At the r2SCAN level, the (112) surface of Sr2GaNbO6 [I4/m] shows a surface energy of 1.4 J/m².
According to HSE06, LiMg14GaS16 [I4/mmm] has a computed band gap of 2.7 eV.
According to r2SCAN, PbBiVO5 [P-1] has a bulk over shear modulus of 1.32, a longitudinal sound speed of 2.58 km/s, a transverse sound speed of 1.58 km/s, a mean sound speed of 1.75 km/s, a Debye temperature of 206 K and a minimum lattice thermal conductivity of 0.50 W/(m K).
According to r2SCAN+rVV10, a trigonal SiTe2(10-10)/hexagonal AlN(10-10) junction has a shortest distance across of 1.74 Å and an interface dipole of 0.393 eV.
According to PBEsol, Lu3AlO6 [Cmc21] has a volume of 12 Å³ per atom.
According to AM05, Sn3Bi [I-42d] has a formation energy of 0.0 eV per atom.
According to r2SCAN, an Ir3Sc gate on HfO2 (remark: a learned potential made the glass) has a work function of the parted electrode of 3.279 eV and a unrelaxed work of separation of 3.608 J/m².
At the HSE06 level, wurtzite CdTe [P63mc] (+1.5% shear strain between [0001] and [11-20]) shows a computed smallest direct gap of 1.528 eV, a hole mass (harmonic mean over directions) of 0.263 m_e, an energy relative to the unstrained cell of 0.305 meV/atom and a shear stress of 0.181 GPa. When CdTe (P63mc) is measured, the band gap is 1.47 eV (film, UV-Vis absorption). When unstrained CdTe (F-43m) is measured, the hole mass is 0.72 mₑ (of the heavy hole).
According to r2SCAN+rVV10, TiO(SO4) [C2/c] has a density of 3.22 g/cm³, an energy above competing phases of -37 meV/atom and a cohesive energy of 5.45 eV/atom. Measurements on TiO(SO4) (orthorhombic, Pmn21) find a density of 2.96 g/cm³.
At the r2SCAN with HSE06 band edges level, a copper-on-zinc antisite defect (Cu(Zn)) in Cu2ZnIn2S5 [Cm] (in the growth that favours it most) shows a formation energy with Fermi level at valence band top (charge 0) of -0.04 eV and a formation energy with Fermi level at valence band top (charge -1) of 0.55 eV.
According to HSE06, ordered Si0.5Ge0.5O2 [I-4] (3 + 3 superlattice) has a volume of 16 Å³ per atom.
At the PET-OMAD-S (machine-learned potential) level, ordered Cd0.5Hg0.5S [R3m] shows a volume of 25 Å³ per atom.
At the r2SCAN level, CaRu4B4 [P42/nmc] shows a permittivity at 633 nm (ε1) of -2.1 and a permittivity at 633 nm (ε2) of 23.
At the r2SCAN level, Sc2GeO5 [C2/c] (remark: without LO-TO splitting) shows a highest zone-center phonon of 848 cm⁻¹.
At the r2SCAN level, AcIr3Ge2 [P6/mmm] shows an interband ε2 (3 eV) of 9.4 and an interband ε2 (5 eV) of 7.6.
At the HSE06 level, a molybdenum–phosphorus defect pair (Mo(W)–P(Se)) in 2H-WSe2 shows a net spin moment (charge 0) of 1 μB and a net spin moment (charge -1) of 0 μB.
At the r2SCAN+rVV10 with HSE06 band edges level, interstitial Sn in Zn2SnSe4 [I-4] (remark: further charges may be stable) shows a transition level above valence band (+4/+3) of 0.19 eV, a transition level below conduction band (+4/+3) of 1.58 eV, a transition level above valence band (+2/0) of 1.25 eV and a transition level below conduction band (+2/0) of 0.52 eV.
According to r2SCAN+rVV10, a neutral missing indium atom (v(In)) in BiInSe [Pnma] (In-rich) (remark: ends as Bi on In's site beside a vacancy of Bi) has a unrelaxed formation energy of 3.33 eV and a change of net moment of 1 μB.
According to r2SCAN, SrMg2Cu2 [I4/mmm] has a mean interband ε2 from 800 to 2500 nm of 35.
According to r2SCAN, Ti4ZnGeN2 [P-6m2] has a formation energy of -1.2 eV per atom.
According to r2SCAN, Sc2ON [C2/c] (remark: metallic, and in good metals electrons carry most of the heat) has a bulk over shear modulus of 1.36, a longitudinal sound speed of 9.43 km/s, a transverse sound speed of 5.74 km/s, a mean sound speed of 6.34 km/s, a Debye temperature of 845 K and a minimum lattice thermal conductivity of 2.3 W/(m K).
At the r2SCAN+rVV10 level, the (11-20) BiSc(BO3)2 surface [R-3] shows a surface energy of 1.0 J/m².
At the r2SCAN level, PrMgPt [P-62m] shows a percent change of axes for 1 percent of volume (a) of 0.38 and a percent change of axes for 1 percent of volume (c) of 0.25.
At the r2SCAN level, PrSi [Pnma] shows a superconducting temperature at other mu star without 4f moments (0.10) of 0.69 K and a superconducting temperature at other mu star without 4f moments (0.16) of 0.00 K.